{"formula": "Na4PbO4", "sg": "P-1", "case": "N on O's site, site 2i at 0.34 0.35 0.97, in the growth that favours it most", "xc": "r²SCAN with HSE06 band edges", "formation energy in the +2 charge state with the Fermi level at the valence band maximum [eV]": 0.72, "formation energy in the +1 charge state with the Fermi level at the valence band maximum [eV]": 1.75, "formation energy in the 0 charge state with the Fermi level at the valence band maximum [eV]": 3.41, "formation energy in the -1 charge state with the Fermi level at the valence band maximum [eV]": 6.50}
{"formula": "rubidium silver nickel fluoride Rb₃AgNi₂F₉", "sg": "C2/m", "xc": "r²SCAN+U", "heat of formation [eV per atom]": -2.45}
{"formula": "Y-Zn-In compound Y₆Zn₅In", "sg": "Immm", "xc": "r²SCAN", "bulk modulus K [GPa]": 65}
{"formula": "KAl(SO₄)₂", "sg": "C2/m", "xc": "r²SCAN", "oxygen 2p occupation number per atom": 4.9, "occupied O 2p band centre relative to the VBM [eV]": -3.07}
{"formula": "copper iron sulfide Cu₃FeS₄", "sg": "I4̄2m", "xc": "r²SCAN", "average QTAIM atomic volume of Cu [Å3]": 12.8, "average QTAIM atomic volume of Fe [Å3]": 11.7, "average QTAIM atomic volume of S [Å3]": 22.7}
{"formula": "Ba₂Sb₂O₂Se₃", "sg": "C2/m", "xc": "r²SCAN+rVV10", "effective mass of electrons [m_e]": 0.42}
{"formula": "magnesium cadmium selenide MgCd₄Se₅", "sg": "I4̄", "case": "vanadium on the magnesium site, growth conditions giving the lowest defect formation energy", "xc": "r²SCAN+rVV10 with HSE06 band edges", "midgap formation energy [eV]": 0.49}
{"formula": "K₂Cd(N₃)₄", "sg": "C2/m", "xc": "a hybrid's calculation of manganese's light (HSE06 ΔSCF on r²SCAN+U's structure, scaled to measurement)", "Eem(Mn²⁺) [eV]": 1.585}
{"formula": "Y-Fe-Ni compound YFe₂Ni", "sg": "R3̄m", "xc": "r²SCAN", "yttrium 4d occupation number per atom": 2.4, "normalized first moment of the occupied Y 4d projected density of states about EF [eV]": -2.28, "iron 3d occupation number per atom": 6.7, "normalized first moment of the occupied Fe 3d projected density of states about EF [eV]": -2.68, "nickel 3d occupation number per atom": 8.8, "normalized first moment of the occupied Ni 3d projected density of states about EF [eV]": -2.31}
{"formula": "cubic Laves phase NaAu₂", "xc": "r²SCAN", "temperature coefficient of resistivity at room temperature [% per K]": 0.34, "electrical resistivity at 77 K [uOhm cm]": 2.3, "8 nm wire resistivity at room temperature along the best of three axes [uOhm cm]": 33, "current-weighted MFP at room temperature [nm]": 15, "Drude relaxation time at room temperature [fs]": 14, "electronic thermal conductivity from the Wiedemann–Franz law at room temperature [W m-1 K-1]": 71}
{"formula": "zirconium molybdenum oxide ZrMo₂O₈", "sg": "C2/m", "case": "+3.38% [100]/[010] shear strain", "xc": "r²SCAN+D3(BJ)", "mean nearest-neighbor separation [Å]": 1.785, "shortest Mo–neighbor distance in the first coordination shell [Å]": 1.710, "maximum distance from Mo to its first-shell neighbors [Å]": 1.794}
{"formula": "hexagonal MgTe (112̄0) deposited on cubic La₂Zr₂O₇ (110)", "xc": "r²SCAN+rVV10 with HSE06 band edges", "VBM of MgTe relative to La₂Zr₂O₇ [eV]": 2.01, "CBM of MgTe relative to La₂Zr₂O₇ [eV]": -0.42}
{"formula": "Ni-Ir compound NiIr₄", "sg": "I4/m", "xc": "r²SCAN", "average energy of a set of vacancies [eV]": 1.81}
{"formula": "strontium manganese iridium phosphide SrMnIrP₂", "sg": "I4̄m2", "xc": "r²SCAN", "remark": "metallic, and in good metals electrons carry most of the heat", "B/G": 2.28, "longitudinal sound velocity vL [km s⁻¹]": 4.11, "speed of sound (transverse waves) [km s⁻¹]": 2.17, "average speed of sound [km s⁻¹]": 2.42, "θ_Debye [K]": 272, "amorphous limit of the lattice thermal conductivity [W m-1 K-1]": 0.67}
{"formula": "Mo-W-Cr compound MoWCr₁₀", "sg": "P1̄", "xc": "GGA-PBEsol", "electronic density of states near the Fermi level (within about 0.4 eV) [states/eV per atom]": 0.779, "GH [GPa]": 122.9, "Young's modulus (Voigt–Reuss–Hill average) [GPa]": 321.7, "ν_VRH": 0.309, "polycrystalline longitudinal sound velocity [km s⁻¹]": 6.928, "polycrystalline transverse sound velocity [km s⁻¹]": 3.642}
{"formula": "strontium ruthenium boride SrRuB", "sg": "P4/nmm", "xc": "r²SCAN+rVV10", "heat of formation [eV per atom]": -0.31}
{"formula": "copper sulfide Cu₉S₈", "sg": "Fm3̄m", "xc": "r²SCAN", "400–700 nm absorption cross section per volume of a sphere in water in the small-particle limit [μm²/μm³]": 39, "700–1350 nm absorption cross section per volume of a sphere in water in the small-particle limit [μm²/μm³]": 18}
{"formula": "YTaFe", "sg": "P4/nmm", "xc": "r²SCAN", "yttrium 4d occupation number per atom": 2.1, "normalized first moment of the occupied Y 4d projected density of states about EF [eV]": -1.66, "tantalum 5d occupation number per atom": 4.1, "normalized first moment of the occupied Ta 5d projected density of states about EF [eV]": -2.09, "iron 3d occupation number per atom": 6.9, "normalized first moment of the occupied Fe 3d projected density of states about EF [eV]": -1.86}
{"formula": "NdRh3Si2", "sg": "Imma", "xc": "r²SCAN", "interband ε2 at 3 eV": 11, "interband ε2 at 5 eV": 8.6}
{"formula": "Mo-Cu-Al compound MoCu₂Al", "sg": "P4/mmm", "xc": "SevenNet-l3i5 (machine-learned potential)", "lowest optical phonon frequency at Γ (imaginary shown as negative) [cm^-1]": 111.2}
{"formula": "aluminum germanide Al₂Ge₃", "sg": "P3̄m1", "xc": "the learned potential PET-MAD, at its own relaxed structure and not DFT's", "volume V after geometry optimisation with a machine-learned force field [A^3/atom]": 22.17, "formation energy ΔEf with structures relaxed and evaluated by a machine-learned interatomic potential [eV per atom]": 0.056, "machine-learned force field energy above the hull of competing phases at MLFF-optimised geometries [meV atom⁻¹]": 56}
{"formula": "R-3m Sb(0001) on P21/c TaON(100)", "xc": "r²SCAN+rVV10", "remark": "this method failed a lab check: work of separation", "work of separation W_sep [J m-2]": 0.373}
{"formula": "cubic InAs (110) deposited on tetragonal CuAlTe₂ (110), fit 3", "xc": "r²SCAN+rVV10", "remark": "this method missed its lab check", "VBM of InAs relative to CuAlTe₂ [eV]": -0.22, "CBM of InAs relative to CuAlTe₂ [eV]": -1.75}
{"formula": "Cs-K-Sn-Bi compound CsKSn₂Bi₂", "sg": "P3m1", "xc": "r²SCAN+rVV10", "E_hull [meV atom⁻¹]": 7, "cohesive energy (E_coh) [eV per atom]": 2.65, "theoretical density [g/cm^3]": 5.70, "formation energy with SOC [eV per atom]": -0.353}